HSE06 hybrid DFT run on Sr2CaMoO6 [P21/c, No. 14] finished: calculated smallest direct gap = 3.82 eV; vs experiment: optical gap 2.7 eV (at room temperature, from the onset of optical absorption)
HSE06 hybrid DFT run on Ho2O3 [Ia-3] (remark: 4f levels left out) finished: calculated smallest direct gap = 5.59 eV; vs experiment: band gap 5.42 eV
HSE06 hybrid DFT run on KLuBeSe3 [Cmcm] finished: calculated smallest direct gap = 3.07 eV, calculated electronic band gap Eg with SOC included = 2.86 eV
r2SCAN+U run on nickel tellurite [R-3, No. 148] finished: calculated smallest direct gap = 3.13 eV
HSE06 hybrid DFT run on Cu2MgO4 [R3m] finished: calculated smallest direct gap = 1.05 eV
GW (G₀W₀@r2SCAN) run on cassiterite (stannic oxide) finished: calculated smallest direct gap = 3.31 eV, QP renormalization factor Z_VBM = 0.77, spectral weight of the quasiparticle peak at the CBM = 0.84, calculated electronic band gap Eg with SOC included = 3.31 eV, calculated smallest direct gap including spin–orbit coupling (SOC) = 3.31 eV; vs experiment: band gap 3.6 eV (tetragonal), band gap 3.7 eV (rutile, 0 K)
HSE06 hybrid DFT run on BSe [R3m] finished: calculated smallest direct gap = 3.96 eV, calculated electronic band gap Eg with SOC included = 2.61 eV
HSE06 hybrid DFT run on collinsite (Ca2Mg(PO4)2·2H2O) finished: calculated smallest direct gap = 7.61 eV, calculated electronic band gap Eg with SOC included = 7.48 eV
HSE06 hybrid DFT run on K2NiH4 [I4/mmm, No. 139] finished: calculated smallest direct gap = 3.07 eV
HSE06 hybrid DFT run on LiTlAl2Br8 [P-3, No. 147] finished: calculated smallest direct gap = 5.60 eV, calculated electronic band gap Eg with SOC included = 4.91 eV, calculated smallest direct gap including spin–orbit coupling (SOC) = 4.94 eV
HSE06 hybrid DFT run on Ba2NbSbO6 [Pmmn] finished: calculated smallest direct gap = 3.16 eV, calculated electronic band gap Eg with SOC included = 3.14 eV, calculated smallest direct gap including spin–orbit coupling (SOC) = 3.14 eV
HSE06 hybrid DFT run on Na3Sr3SbAs2 [P-62m, No. 189] finished: calculated smallest direct gap = 1.45 eV, calculated electronic band gap Eg with SOC included = 1.36 eV, calculated smallest direct gap including spin–orbit coupling (SOC) = 1.36 eV
HSE06 hybrid DFT run on Ac2CuO4 [I4/mmm] finished: calculated smallest direct gap = 2.11 eV, calculated electronic band gap Eg with SOC included = 1.74 eV
HSE06 hybrid DFT run on LiBaMgInTe3 [R3m] finished: calculated smallest direct gap = 1.75 eV, calculated electronic band gap Eg with SOC included = 1.62 eV